Zr2Pd2InSb in I-42d by HSE06 → calculated smallest valence-to-conduction band separation at the same k-point 0.66 eV
Co3Fe3O8 in C2/m by r2SCAN → calculated smallest valence-to-conduction band separation at the same k-point 0.68 eV
lead(II) oxide in I4/mmm by HSE06 → calculated smallest valence-to-conduction band separation at the same k-point 2.64 eV; vs experiment: PbO (P4/nmm): smallest direct gap 2.84 eV (300 K, optical absorption)
K3Ag3As2 in R-3m by HSE06 → calculated smallest valence-to-conduction band separation at the same k-point 1.82 eV, theoretical density 4.30 g/cc, energy relative to competing phases -62 meV atom⁻¹
Mg2BeH6 in P-1 by HSE06 → calculated smallest valence-to-conduction band separation at the same k-point 4.70 eV
Zn2HfSe4 in Cccm by HSE06 → calculated smallest valence-to-conduction band separation at the same k-point 1.29 eV
Ba2ZnGe2S7 in P-421m by r2SCAN → calculated smallest valence-to-conduction band separation at the same k-point 2.21 eV
Cs2KBiCl6 in R-3 by HSE06 → calculated smallest valence-to-conduction band separation at the same k-point 4.97 eV; vs experiment: Cs2KBiCl6 (Fm-3m): optical gap 3.35 eV (powder, diffuse reflectance)
Na2HgSnSe4 in Pmn21 by HSE06 → calculated smallest valence-to-conduction band separation at the same k-point 1.65 eV
ZnPdF6 in R-3 by HSE06 → calculated smallest valence-to-conduction band separation at the same k-point 3.93 eV, theoretical density 4.65 g/cc, energy relative to competing phases -81 meV atom⁻¹; vs experiment: density 4.9 g/cm³ (LiSbF6 type, X-ray)
NaMnCrO4 in Imma by r2SCAN+U → calculated smallest valence-to-conduction band separation at the same k-point 1.11 eV
double perovskite Ba2MgMoO6 by PBE → calculated smallest valence-to-conduction band separation at the same k-point 2.19 eV; vs experiment: band gap 2.7 eV (powder, diffuse reflectance)
Li2TiCl6 in P-31m by r2SCAN+rVV10 → calculated smallest valence-to-conduction band separation at the same k-point 2.17 eV
CaThF6 in P-6m2 by HSE06 → calculated smallest valence-to-conduction band separation at the same k-point 7.83 eV, theoretical density 6.13 g/cc
scheelite thorium germanate by HSE06 → calculated smallest valence-to-conduction band separation at the same k-point 6.08 eV
KBaGaTe5 in I4/mcm by HSE06 → calculated smallest valence-to-conduction band separation at the same k-point 1.08 eV
Ba2IrCl in R-3m by HSE06 → calculated smallest valence-to-conduction band separation at the same k-point 1.46 eV
Ba2PdH4 in P3m1 by r2SCANh → calculated smallest valence-to-conduction band separation at the same k-point 1.12 eV, theoretical density 5.26 g/cc, energy relative to competing phases 179 meV atom⁻¹
Ruddlesden-Popper Rb3Cd2Cl7 by HSE06 → calculated smallest valence-to-conduction band separation at the same k-point 4.52 eV
thallium lead iodide in R-3 by HSE06 → calculated smallest valence-to-conduction band separation at the same k-point 3.07 eV; vs experiment: TlPbI3 (Cmcm): band gap 2.25 eV (single crystal)
KCuHfTe3 in Cmcm by HSE06 → calculated smallest valence-to-conduction band separation at the same k-point 0.32 eV
tetragonal tin monoxide by HSE06 → calculated smallest valence-to-conduction band separation at the same k-point 2.71 eV; vs experiment: smallest direct gap 2.27 eV
Sr2ZnO2I2 in P-3m1 by HSE06 → calculated smallest valence-to-conduction band separation at the same k-point 1.58 eV
ammonium tetrafluorogallate in I-4c2 by HSE06 → calculated smallest valence-to-conduction band separation at the same k-point 8.07 eV